Compound, Space group, measured, Method, Result
orthorhombic Ba₅Ca, "Cmmm, no. 65", -, r²SCAN, site moments (Ca) -0.08 μB
tetragonal Cs₃TcF₇, "P4/mbm, no. 127", -, r²SCAN, site moments (Tc) 1.72 μB
monoclinic Zn₂NpO₂(PO₄)₂, "C2/m, no. 12", -, r2SCAN+U, site moments (Np) 0.86 μB
triclinic Na₄ReO₅, "P-1, no. 2", -, r²SCAN, site moments (Re) 0.42 μB
2H-AgNiO2, P63/mmc, -, r2SCAN+U, site moments (Ag) -0.08 μB; site moments (O) -0.11 μB
monoclinic Tl₂Ag₂USe₄, "C2/m, no. 12", -, r2SCAN+rVV10, site moments (U) 2.04 μB
RbCuMn2Cl7, I-4m2, -, r2SCAN+U, site moments (Cu) -0.52 μB; site moments (Mn) 4.42 μB
Am2OI3, C2/m, -, r2SCAN+rVV10, site moments (O) -0.11 μB
CrTiSnO6, P42nm, -, r2SCAN+U, site moments (Cr) 1.77 μB
monoclinic Ac₅NpN₆, "C2/m, no. 12", -, r²SCAN, site moments (Np) 2.28 μB
monoclinic Li₃CeBi₂Se₆, "C2/m, no. 12", -, r²SCAN, site moments (Ce) 1.02 μB
tetragonal GdRu₂Si₂, "I4/mmm, no. 139", "ordered moment 6.98 μB (tetragonal ThCr2Si2-type, for Gd, 5 K, neutron powder diffraction)", r²SCAN, site moments (Gd) 7.10 μB